When orthorhombic PbCdS2 (Amm2) is calculated with M05-2X, the calculated band gap is 2.30 eV.
We ran r2SCAN+U on rhombohedral barium calcium tungstate (Ba2CaWO6) (R-3) and found that its calculated band gap is 3.46 eV. When Ba2CaWO6 (I4/m) is measured, the band gap is 3.6 eV (powder, diffuse reflectance).
We ran PBEsol+DMFT on tetragonal Co5Ir (P4/mmm) and found that its calculated band gap is 0.00 eV.
We ran PBEsol on trigonal CdPbSSe (P3m1) and found that its calculated band gap is 0.84 eV.
We ran HSE06+D3(BJ) on orthorhombic silicon ditelluride (SiTe2) (Ibam) (+0.75% isotropic strain within the (001) plane) and found that its calculated band gap is 0.34 eV.
When Ba2Mg(BO3)2 (R-3m) is calculated with HSE06, the calculated band gap is 6.61 eV.
We ran HSEsol on NbVZr2Ti4As4 (Amm2) and found that its calculated band gap is 0.00 eV.
When Sr2Hf3O8 (C2/m) is calculated with r2SCAN0, the calculated band gap is 7.11 eV.
We ran TPSS on Sr3Ru2O7 (I4/mmm) and found that its calculated band gap is 0.00 eV.
We ran HSE06 on zeolite SSZ-24 (SiO2) (P6/mcc) and found that its calculated band gap is 7.40 eV. When SiO2 (phase not stated) is measured, the band gap is 9.0 eV (300 K).
We ran HSE06 on zircon-type lutetium orthovanadate (I4_1/amd) and found that its calculated band gap is 4.59 eV. In the lab, it shows an optical gap of 3.76 eV (at an unstated temperature, by optical absorption, on a single crystal).
When monoclinic C18H14Cl2CoN4 (Pc) is calculated with r2SCAN+rVV10, the calculated band gap is 2.01 eV.
We ran r2SCAN+rVV10+SOC on the (001) surface of HfCoSi (Pnma) (7.0 Å film) and found that its calculated band gap is 0.00 eV.
We ran r2SCAN on La2GdV2N6 (I4/mmm) and found that its calculated band gap is 0.00 eV.
We ran HSE06 on VNi6Bi (P4/mmm) and found that its calculated band gap is 0.00 eV.
We ran HSE06 on monoclinic Ge5F12 (P2_1/c) and found that its calculated band gap is 5.83 eV.
When RbCd2AlTe4 (I-42m) is calculated with HSE06, the calculated band gap is 0.74 eV.
We ran HSE06 on cubic YPdAg4 (F-43m) and found that its calculated band gap is 0.00 eV.
When triclinic C15H10BF2NO (P-1) is calculated with HSE06, the calculated band gap is 2.79 eV.
When rhombohedral Pu2ClF4 (R-3m) is calculated with r2SCAN+U, the calculated band gap is 0.00 eV.
When orthorhombic Sr6MgAu (Amm2) is calculated with r2SCAN, the calculated band gap is 0.00 eV.
We ran M08-SO on tetragonal carbon diselenide (CSe2) (P4_2/mnm) and found that its calculated band gap is 5.16 eV.
When Sn6SSe4Te (P3m1) is calculated with LDA, the calculated band gap is 0.00 eV.
When tetragonal Ru3Co4Ga (P4/mmm) (constrained to the Fe3Co4Ga lattice) is calculated with PBEsol+DMFT, the calculated band gap is 0.00 eV.
When monoclinic CdGePAs (C2) is calculated with HSE06, the calculated band gap is 1.11 eV.
When HfPt4Zn3 (I4/mmm) is calculated with r2SCAN, the calculated band gap is 0.00 eV.
We ran HSE06 on cubic Ba4Bi3NiO12 (Im-3m) and found that its calculated band gap is 0.00 eV.
When trigonal Sc2N3 (P-3m1) (constrained to the U2N3 lattice) is calculated with PBEsol, the calculated band gap is 0.00 eV.
We ran HSE06 on SrPbMnS4 (Fdd2) and found that its calculated band gap is 1.95 eV.
When a nanosheet of trigonal NbSn2S6 (P-31m) (2 ML) is calculated with HSE06+D3(BJ), the calculated band gap is 0.00 eV.
We ran HSE06 on Cd4In8Sn4AsP15 (Cm) and found that its calculated band gap is 1.24 eV.
When KLu2CuS4 (Cmcm) is calculated with r2SCAN, the calculated band gap is 1.27 eV.